DFT results

compound	space group	system	functional	result	lab value
K2 Mo1 O4	P-3m1	-	HSE06	calculated smallest valence-to-conduction band separation at the same k-point 6.13 eV	-
Cd1 Cl4 Li2	I-42m	spin polarization neglected	r2SCAN	calculated smallest valence-to-conduction band separation at the same k-point 4.65 eV	-
ordered Rb0.5K0.5CuH2	P2/c	-	HSE06	calculated smallest valence-to-conduction band separation at the same k-point 2.60 eV	-
ordered In0.25Ga0.75Se	Pm	-	HSE06	calculated smallest valence-to-conduction band separation at the same k-point 1.63 eV	-
B2 Be2 O5	C2/c	-	HSE06	calculated smallest valence-to-conduction band separation at the same k-point 7.70 eV	-
Ag2CuF6	P21/c	-	r2SCAN	calculated smallest valence-to-conduction band separation at the same k-point 0.45 eV	-
ordered Sn0.5Ge0.5F2	P21	-	HSE06	calculated smallest valence-to-conduction band separation at the same k-point 5.29 eV	-
Nb1 Os1 Sb1	F-43m	-	HSE06	calculated smallest valence-to-conduction band separation at the same k-point 2.25 eV	-
cubic GeTe	-	-	r2SCAN+rVV10	calculated smallest valence-to-conduction band separation at the same k-point 0.12 eV	-
Ag2 Cl6 Pd1	P-31m	-	HSE06	calculated smallest valence-to-conduction band separation at the same k-point 1.32 eV	-
Mo1 N4 Rb6	P63mc	-	HSE06	calculated smallest valence-to-conduction band separation at the same k-point 1.34 eV	-
O5 V2	Ima2	-	r2SCAN+rVV10	calculated smallest valence-to-conduction band separation at the same k-point 1.87 eV	O5 V2 (Pmmn): smallest direct gap = 2.3 eV (powder, diffuse reflectance)
K2Mg(CO3)2	R-3m	-	HSE06	calculated smallest valence-to-conduction band separation at the same k-point 6.18 eV	-
Na5AuAs2	R-3m	-	HSE06	calculated smallest valence-to-conduction band separation at the same k-point 1.50 eV; calculated E_gap with SO coupling 0.77 eV	-
Cl3 Cs2 I3 Pd1	R3m	-	HSE06	calculated smallest valence-to-conduction band separation at the same k-point 1.20 eV	-
Bi1 Li3	R-3m	-	HSE06	calculated smallest valence-to-conduction band separation at the same k-point 1.08 eV	-
PbMoO4	I41/amd	-	HSE06	calculated smallest valence-to-conduction band separation at the same k-point 3.97 eV	-
LiPaN2	I41/amd	-	HSE06	calculated smallest valence-to-conduction band separation at the same k-point 2.93 eV	-
Br1 Cs1 O3 Sb2	R3m	-	HSE06	calculated smallest valence-to-conduction band separation at the same k-point 4.51 eV	-
CaAgBr3	R-3	-	HSE06	calculated smallest valence-to-conduction band separation at the same k-point 4.39 eV	-
YO(OH)	P21/m	-	HSE06	calculated smallest valence-to-conduction band separation at the same k-point 5.87 eV	-
O3 W1	I4mm	-	HSE06	calculated smallest valence-to-conduction band separation at the same k-point 3.04 eV	O3 W1 (P21/c): smallest direct gap = 3.5 eV (direct optical gap, photoelectrochemical)
H3 K1 Mg1	R-3	-	HSE06	calculated smallest valence-to-conduction band separation at the same k-point 4.60 eV; ρ 1.49 g/cm³; decomposition energy (negative if stable) 68 meV atom⁻¹	-
O1 Pt1 Th1	P4/nmm	-	HSE06	calculated smallest valence-to-conduction band separation at the same k-point 1.11 eV; ρ 13.58 g/cm³; decomposition energy (negative if stable) 228 meV atom⁻¹	-